Calculated properties

intermetallic NiAl3 (space group Pmmm) by DFT (PBEsol) -> volume 13.9 Å^3/atom
lutetium oxide (Lu3O4) (space group P-1) by r2SCAN+rVV10 -> volume 14.7 Å^3/atom
barium manganese oxide (Ba3MnO5) (space group I4/mcm) by r2SCAN+U -> volume 17.3 Å^3/atom
samarium cobalt boride (SmCo3B2) (space group P6/mmm) by DFT (r2SCAN) -> volume 11.0 Å^3/atom [expt.: volume 11.29 Å³/atom (diffraction)]
CdSnAsP (space group C2), C2 chemical order, 67% hetero-pairs by DFT (PBEsol) -> volume 26.5 Å^3/atom
Na2IrF6 (space group P-31m), at 10 GPa by DFT (r2SCAN) (remark: doubtful: the run may have ended in a false, metastable or unconverged electronic or spin state) -> volume 11.4 Å^3/atom
intermetallic Pt2Pd (space group I4/mmm) by optB88-vdW -> volume 15.6 Å^3/atom
intermetallic BaIrIn2 (space group Cmcm) by DFT (PBEsol) -> volume 25.1 Å^3/atom [expt.: volume 25.71 Å³/atom (diffraction)]
Al4CO4 (space group I-4) by HISS -> volume 11.6 Å^3/atom [expt.: Al4CO4 (Cmc21): volume 12.46 Å³/atom (diffraction)]
InGa3P3Bi (space group R3m) by hybrid DFT (HSE06) -> volume 24.4 Å^3/atom
nickel cadmium germanide (Ni2Cd3Ge) (space group Fd-3m) by DFT (r2SCAN) -> volume 15.7 Å^3/atom
intermetallic V2W2Mo3 (space group C2/m) by PET-OMAD-S (machine-learned potential) -> volume 14.8 Å^3/atom